Calculated properties

Hf2Ni2Sn (space group P4_2/mnm) by DFT (r2SCAN) => bulk modulus K 155 GPa
Sc6SiTe2 (space group Pnma) by DFT (r2SCAN) => bulk modulus K 75 GPa
Ni2Al2Se5 (space group P-3m1) by r²SCAN+rVV10 => bulk modulus K 44 GPa
Ta3FeRu2 (space group Cmmm) by DFT (r2SCAN) => bulk modulus K 250 GPa
Co2Ga (space group Pnma) by DFT (r2SCAN) => bulk modulus K 163 GPa
Mn5FeCo6 (space group Cmmm) by DFT (r2SCAN) => bulk modulus K 208 GPa
manganese monosulfide (space group I-4m2) by DFT (r2SCAN) => bulk modulus K 61 GPa; vs measured: MnS (alabandite, Fm-3m): bulk modulus = 81 GPa (XRD under pressure)
SrCuSi (space group P6_3/mmc) by DFT (r2SCAN) => bulk modulus K 63 GPa
Li2La2Pr4Ga (space group I4/mmm) by DFT (r2SCAN) => bulk modulus K 28 GPa
Y3CuZn3 (space group C2/m) by DFT (r2SCAN) => bulk modulus K 70 GPa
Ba4P3 (space group Pbam) by r²SCAN+rVV10 => bulk modulus K 35 GPa
Re2C (space group Pbcn) by DFT (r2SCAN) => bulk modulus K 366 GPa; vs measured: Re2C (P63/mmc): bulk modulus = 375 GPa (single crystal, single-crystal XRD under compression)